At the r²SCAN level, trigonal Sr₂ScAsO₆ [P3̄m1, No. 164] (remark: without LO-TO splitting) shows an ω_max(Γ) of 863 cm⁻¹.
At the r²SCAN level, orthorhombic calcium osmium rhodium boride (CaOsRh₂B₂) [Cmmm, No. 65] shows a crystallographic density D_x of 9.65 g/cc, an energy relative to the most stable decomposition products of 71 meV/atom, a cohesive energy per atom of 6.09 eV atom⁻¹ and a Fermi-level density of states of 0.37 per eV per atom.
At the r2SCAN+rVV10 level, BN [F-43m] shows an enthalpy of formation of -1.39 eV atom⁻¹. Experiment gives it a formation enthalpy of -266.9 kJ/mol (powder, 298.15 K, fluorine bomb calorimetry).
At the r²SCAN level, rhombohedral dicalcium nitride [R3̄m, No. 166] shows an intrinsic resistivity at 300 K of 9.8 μΩ cm.
According to r²SCAN, GdPt [Pnma] has a largest atomic magnetic moment of 7.08 μB, a saturation magnetic polarisation J_s of 1.88 T, a magnitude of the spin polarisation of the Fermi-level density of states of 9 % and a magnetic energy difference ΔE = E_other − E_FM (lowest-energy other order) of 4 meV per magnetic atom. In experiments on it, the net moment is 3.35 μB/atom (at 4.2 K, from the spontaneous magnetisation).
According to PBEsol, Al/ZnS(1 ML)/Si(110) has an ideal work of adhesion of 1.58 J m-2.
At the PBE level, trigonal yttrium lutetium oxide (YLuO₃) [P3m1, No. 156] ((0001) in-plane biaxial strain of +2.4%) shows a static k value of 24.1.
At the r2SCAN, of the electrons alone, at long wavelengths level, rhombohedral Al₃AsO₆ [R3̄, No. 148] shows a refractive index n of 1.783 and a birefringence Δn of 0.062.
According to PBE+D3(BJ), trigonal ZrSn₄S₈Se₂ [P3m1, No. 156] ((0001) in-plane biaxial strain of +1%) has a m_e* of 0.59 mₑ.
According to the study of a defect (r2SCAN+rVV10, against HSE06's band edges), a H interstitial (Hᵢ) in orthorhombic barium indium iodide (BaIn₃I₅) [Cmcm, No. 63] has a ΔE_form(H_i, q = +1) at the VBM of 1.37 eV.
At the r2SCAN+rVV10 level, monoclinic thallium yttrium bromide (Tl₃YBr₆) [P2₁/c, No. 14] shows a calculated energy gap of 3.60 eV.
At the PBEsol level, trigonal InAlAsSb [P3m1, No. 156] shows a bulk modulus K of 54 GPa.
At the a calculation of effective masses (r2SCAN on HSE06's structure, without spin-orbit coupling) level, tetragonal CuGaSi₂As₄ [I4̄2m, No. 121] shows a magnitude of the exchange splitting of the valence band edge of 0.00 eV and a larger of the average electron and hole effective masses in r2SCAN of 0.30 mₑ.
At the r2SCAN+rVV10 level, CaVP2Se6 [P2/c] shows an enthalpy of formation of -0.80 eV atom⁻¹.
At the r²SCAN level, orthorhombic technetium gallium germanide (TcGa₂Ge) [Pmn2₁, No. 31] shows a V/N of 18.0 Å³/atom.
At the r2SCAN+rVV10 level, Li5PO [P21/m] shows a V/N of 11.5 Å³/atom.